DFT results

Task: estimate the r2SCAN+rVV10 result for platinum(IV) oxide (space group R-3m, #166).
Answer: mh* (ab plane) 2.6 mₑ and mh* (∥ c) 4.1 mₑ

Task: estimate the MACE-MPA-0 (machine-learned potential) result for Cd1 Te8 Zn7 (space group P3m1, #156).
Answer: atomic volume 30.7 A^3/atom

Q: What does PET-OMAD-S (machine-learned potential) give for LiBC (space group P-6m2)?
A: The softest optical mode frequency at q = 0 (negative if unstable) is 369.0 cm-1.

Task: estimate the DFT-r2SCAN result for Sc4In3Si (space group Pmm2).
Answer: worst-axis ρ0λ 26.6 ×10⁻¹⁶ Ω m²

Q: What does DFT-r2SCAN give for Ti2Co3Pt3 (space group Pmmm)?
A: The Drude plasma energy ħΩ_p is 3.33 eV, the vF,rms is 4.36 ×10⁵ m/s, the figure of merit ρ0λ is 22.3 ×10⁻¹⁶ Ω m², the min. plasma freq. is 2.63 eV, the largest principal plasma frequency is 3.75 eV and the ρ × λ (best axis) is 16.6 ×10⁻¹⁶ Ω m².

Task: estimate the DFT-r2SCAN result for Er3Au3Sb4 (space group I-43d) (at 600 K).
Answer: median mean free path (MFP) of heat-conducting phonons 19 nm, median group speed of heat-conducting phonon modes 1.8 km s⁻¹ and median heat-carrier lifetime 11 ps

Q: What does DFT-r2SCAN give for Er2(C2O4)(HPO3)2·4H2O (space group P-1)?
A: The electron effective mass me* at 11° to [011] is 6.7 mₑ and the electron mass in a direction 11° away from the perpendicular to the b–c plane is 11 mₑ.

Q: What does r2SCAN+rVV10 give for Ba2TiO4 (space group P21/c)?
A: The E_form is -3.35 eV/atom.
As measured, it has a formation enthalpy of -2243 kJ/mol, or -3.321 eV per atom.

Task: estimate the r2SCAN with HSE06 band edges result for nitrogen substituting for oxygen (N_O) in Ca1 O5 Ti2 (space group Pbam, #55) (Wyck. 4h, x/a = 0.16, y/b = 0.07, z/c = 0.5) (remark: further charges may be stable).
Answer: (3+/+) thermodynamic transition level above the valence band edge 1.40 eV, (3+/+) thermodynamic transition level below the conduction band edge 2.90 eV, (+/−) thermodynamic transition level above the valence band edge 2.00 eV and (+/−) thermodynamic transition level below the conduction band edge 2.29 eV

Task: estimate the DFT-r2SCAN result for Ir1 La4 Ru1 (space group C2/c, #15).
Answer: electronic density of states N(EF) with SO coupling 0.81 per eV per atom and atomisation energy per atom including spin-orbit effects 5.11 eV/atom

Task: estimate the DFT-HSE06 result for a scandium–lanthanum defect pair (Sc_Hf–La_Hf) in monoclinic hafnium dioxide (space group P21/c, #14) (remark: the host may rearrange around La_Hf–Sc_Hf(+1); a lower state of La_Hf–Sc_Hf(+1) may be missing; the host may rearrange around La_Hf(+1)).
Answer: E_bind (energy released on pairing) for La_Hf (q = +1) + Sc_Hf (q = 0) -> (La_Hf–Sc_Hf) (q = +1) 1.57 eV

Q: What does r2SCAN+rVV10 give for Au1 Bi2 Se2 (space group P21/m, #11)?
A: The theoretical electronic band gap Eg with SOC included is 0.00 eV.

Task: estimate the r2SCAN+U result for CaMnRuO6 (space group P312) (at 300 K).
Answer: median mean free path (MFP) of heat-conducting phonons 21 nm, median group speed of heat-conducting phonon modes 3.2 km s⁻¹ and median heat-carrier lifetime 5.9 ps

Q: What does r2SCAN+rVV10 give for the CuAu(101)–wolframite-type InTaO4(−111) interface (remark: this method failed a lab check: a work of adhesion's change between two substrates)?
A: The interfacial cleavage energy is 0.99 J/m², the work of adhesion (lesser of the work of separation and twice the metal surface energy) is 0.99 J/m² and the Young's contact angle is 107 deg.

Task: estimate the DFT-r2SCAN result for Y2ZrS5 (space group Pnma) (at 300 K).
Answer: 50% quantile of the κL-weighted phonon frequency distribution 50 cm-1 and 90% quantile of the κL-weighted phonon frequency distribution 141 cm-1

Q: What does G0W0@HSE06 give for MnFe2O4 (space group Imma)?
A: The smallest same-spin direct gap from G0W0 on top of HSE06 is 2.67 eV, the CBM exchange splitting (G0W0, HSE06 starting point) is 0.79 eV, the bandgap from single-shot GW on top of HSE06 is 1.85 eV and the energy separation between spin-up and spin-down valence band maxima from one-shot GW on HSE06 is 1.94 eV.
Experimentally, MnFe2O4 (Fd-3m) has an optical gap of 1.5 eV (nanostructure, 6 nm, diffuse reflectance).

Q: What does DFT-r2SCAN give for Ca2 La1 O6 Ru1 (space group P-1, #2) (T = 600 K)?
A: The phononic part of the thermal conductivity for heat flow along the crystallographic a axis is 1.6 W/m-K, the lattice thermal conductivity along [010] is 1.5 W/m-K and the lattice thermal conductivity along the c axis is 1.7 W/m-K.

Q: What does r2SCAN+rVV10 shifted to the HSE06 gap give for HgIn2SnBr4 (space group C2/m)?
A: The theoretical onset energy in excess of the band gap Eg is 0.56 eV, the lowest photon energy with direct absorption coefficient α_dir ≥ 10 μm⁻¹ is 2.42 eV, the absorption coefficient at 589 nm from direct transitions is 4.7 per μm and the ideal solar conversion efficiency of a 0.5 micron thick PV cell without phonon-assisted absorption is 17.3 %.

Task: estimate the r2SCAN+rVV10 with HSE06 band edges result for a vacancy on the arsenic sublattice (V_As) in As1 Cd1 Cs1 Se3 (space group P21/c, #14) (remark: further charges may be stable).
Answer: (+/−) thermodynamic transition level above the valence band edge 1.07 eV, (+/−) thermodynamic transition level below the conduction band edge 1.76 eV, (−/3−) thermodynamic transition level above the valence band edge 2.26 eV and (−/3−) thermodynamic transition level below the conduction band edge 0.57 eV

Task: estimate the r2SCAN+rVV10 result for Co(C2H8N2)(C2O4) (space group P-1, #2).
Answer: N 2p orbital occupancy per atom 4.1, N 2p-band center vs. VBM (occupied states) -6.11 eV, H 1s orbital occupancy per atom 0.6, H 1s-band center vs. VBM (occupied states) -6.57 eV, Co 3d orbital occupancy per atom 7.2 and Co 3d-band center vs. VBM (occupied states) -1.76 eV

Q: What does r2SCAN+rVV10 give for Ba3SnTeS4 (space group Cmcm)?
A: The max. phonon frequency is 415 cm-1, the maximum ωLO(Γ) is 412 cm-1, the DOS-weighted average phonon frequency ωav is 139 cm-1, the Debye temperature from the first moment of the phonon density of states is 267 K, the maximum phonon gap is 161 cm-1 and the zero-point vibrational energy is 25.9 meV atom⁻¹.

Task: estimate the DFT-r2SCAN result for TaW4Mo3 (space group Pmmm).
Answer: electronic density of states N(EF) with SO coupling 0.37 per eV per atom

Q: What does r2SCAN+rVV10 shifted to the HSE06 gap give for C14H12N2O4 (space group P-1, #2)?
A: The static index of refraction (electronic only) is 1.82, the ε∞ is 3.30, the n(589 nm) is 1.89, the optical anisotropy Δn in the long-wavelength limit is 0.491, the 589 nm birefringence is 0.591 and the Abbe's number is 14.

Q: What does r2SCAN+rVV10 give for Ag2 Cd1 Ge1 Te4 (space group I-4, #82) (T = 300 K)?
A: The 50% thermal conductivity accumulation frequency at 100 nm grain size is 29 cm-1 and the 90% thermal conductivity accumulation frequency at 100 nm grain size is 81 cm-1.

Task: estimate the r2SCAN+rVV10 result for the Y2SiO5(20-1)/BaAl2Te4(100) interface.
Answer: work of separation (WoS) 0.51 J/m², shortest interfacial contact distance 2.57 Å and interface dipole potential -0.75 eV

Task: estimate the r2SCAN+U result for Ge1 Hf1 O6 V1 (space group P42nm, #102).
Answer: in-plane electron effective mass m*ab 8.9 mₑ

Q: What does DFT-r2SCAN give for Sr3(BO3)2 (space group C2/m)?
A: The E above hull is 49 meV atom⁻¹, the E_coh is 6.21 eV/atom and the mass density is 4.31 g/cm^3.

Task: estimate the r2SCAN+rVV10 result for the In(001)–1L-GaSe interface.
Answer: work of separation without relaxation 0.315 J/m², interlayer distance 3.35 Å, contact work function 3.98 eV and E_vac(with sheet) − E_vac(without sheet) 0.0456 eV

Q: What does PET-OMAD-S (machine-learned potential) give for V5RuSi2 (space group P-4m2)?
A: The softest optical mode frequency at q = 0 (negative if unstable) is 180.2 cm-1.

Q: What does DFT-PBEsol give for As1 B4 P1 Sb2 (space group Amm2, #38) (remark: without LO-TO splitting)?
A: The maximum zone-center phonon frequency (no LO-TO splitting) is 694 cm-1.

Task: estimate the r2SCAN+rVV10 result for the (021) surface of NbNiTe5 (space group Cmcm) (ending in Te over Te, Ni and Te).
Answer: vacuum work function 5.07 eV

Q: What does DFT-HSE06 give for Sr2Cu(SeO3)3 (space group P-1)?
A: The ε∞ is 3.21, the refractive index is 1.79, the Δn is 0.054, the normal-incidence reflectivity from ε∞ is 0.080 and the high-frequency polarizability α∞ is 22.7 Å³ per formula unit.